r2SCAN+rVV10 predicts that the point defect Co_Ni (site 2 of 2) in Pd5Ni3 (P4/mmm) (16.7% Co doping) has a density of states within about 0.4 eV of the Fermi level of 1.014 states/eV per atom, a spin polarisation near the Fermi level of -69.80 %, a net spin moment of the cell of 10.02 μB and a largest spin moment on one atom of 2.288 μB.
In experiments on CsDyZnSe3 (Cmcm), the volume is 29.59 Å³/atom (153 K, diffraction). r2SCAN+rVV10 gives CsDyZnSe3 (Cmcm) a volume of 29 Å³ per atom.